crystal, symmetry, system, method, remark, result, lab value
(C12H8Cl)Cl, P-1, -, r2SCAN+D4, -, density 1.56 g/cm^3, -
trigonal CdAs2O6, "P-31m, trigonal", at 6 GPa, HSE, -, calculated minimum direct energy gap 4.503 eV, -
cubic LuAg2In, "Fm-3m, cubic", -, "phonons alone in r2SCAN, at 300 K", -, electron mean free path λ at 300 K (r2SCAN) 9.2 nm, -
cubic GaAs, -, -1.2% uniaxial strain along [110], DFT-LDA, -, softest optical mode frequency at q = 0 (negative if unstable) 272.5 cm-1, -
KNi5Sb2, R-3m, -, r2SCAN+rVV10, -, cell volume per atom 17.9 A^3/atom, -
orthorhombic NbIr, "Pmma, orthorhombic", on the lattice of WIr, PBEsol+SOC, -, N(E) within ~0.2 eV of E_F 0.877 states/eV per atom, -
orthorhombic Au2Cd, "Immm, orthorhombic", -, GGA-PBEsol, -, density 15.81 g/cm^3; density of states at the Fermi energy 0.29 per eV per atom, -
TaSSe, -, "sheet, two layers, parallel, Se over Ta", r²SCAN, -, N(E) within ~0.2 eV of E_F 0.743 states/eV per atom, -
LaCu2Ge2, I4/mmm, -, r²SCAN, -, magnetization M 0.00 Bohr magnetons per atom, -
monoclinic ScOI, "C2/m, monoclinic", -, r2SCAN+rVV10, -, density 4.67 g/cm^3; E_hull (compound itself excluded from the hull) -25 meV per atom; cohesive energy (E_coh) 5.68 eV atom⁻¹, -
tetragonal CaZnO2, "I4_1/amd, tetragonal", -, rigid-ion Morse (force field), -, softest optical mode frequency at q = 0 (negative if unstable) -151.3 cm-1, -
NaHg3O3I, R-3, -, r2SCAN+rVV10, -, density 7.56 g/cm^3; E_hull (compound itself excluded from the hull) 146 meV per atom; cohesive energy (E_coh) 2.27 eV atom⁻¹, -
tetragonal HfTaCN, "P4/mmm, tetragonal", on the lattice of TiTaCN, GGA-PBEsol, -, ⟨d_NN⟩ 2.166 angstrom; mean distance between the hafnium site and the 6 closest atoms 2.166 angstrom, -
tetragonal WTaGe2Si2, "P4/mmm, tetragonal", -, GGA-PBEsol, -, N(E) within ~0.2 eV of E_F 0.247 states/eV per atom; polycrystalline shear modulus in the Voigt-Reuss-Hill approximation 155.5 GPa; Hill-averaged Young's modulus 368.4 GPa; C11 324.3 GPa; C12 143.5 GPa; C13 99.23 GPa, -
tetragonal KEuGe2O6, "P4/mmm, tetragonal", -, r²SCAN, -, density 6.66 g/cm^3; cohesive energy (E_coh) 4.94 eV atom⁻¹, -
trigonal InAuPdSn, "P3m1, trigonal", -, GGA-PBEsol, -, C13 86.30 GPa; C33 178.9 GPa; C44 46.04 GPa; direction-averaged ω_p 7.155 eV; Drude ħω_p (ab-plane component) 7.819 eV; free-carrier plasma energy in the c direction 5.598 eV, -
monoclinic Cr3Mn5As8, "C2/m, monoclinic", -, r²SCAN, -, magnetization M 1.73 Bohr magnetons per atom, -
Y2MgPd2, P4/mbm, -, r²SCAN, -, density 6.19 g/cm^3; E_hull (compound itself excluded from the hull) 2 meV per atom; cohesive energy (E_coh) 4.41 eV atom⁻¹; density of states at the Fermi energy 0.70 per eV per atom, -
ZrVB4, Cmmm, -, r²SCAN, -, formation energy from the elements -0.83 eV atom⁻¹, -
trigonal Co3ZrTa2Te4, "P3m1, trigonal", -, r2SCAN+rVV10, -, formation energy from the elements -0.46 eV atom⁻¹, -
cubic Nb12AlGe2Te (3 1 1), "Fm-3, cubic", -, GGA-PBEsol, -, surface energy σ 2.15 J/m^2, -
LiNO3, R-3c, +1.6% biaxial strain in the (0001) plane, GGA-PBEsol, without LO-TO splitting, highest phonon wavenumber at q = 0 (without LO–TO splitting) 1405 cm-1, "unstrained LiNO3 (R-3c): highest zone-centre phonon = 1385 cm⁻¹ (single crystal, polarized Raman spectroscopy)"
anatase HfO2, -, -, HSE, -, cell volume per atom 14.1 A^3/atom, HfO2 (P21/c): volume = 11.53 Å³/atom (diffraction)
hexagonal LuZr2B2, "P6_3/mmc, hexagonal", -, r²SCAN, -, calculated energy gap 0.00 eV, -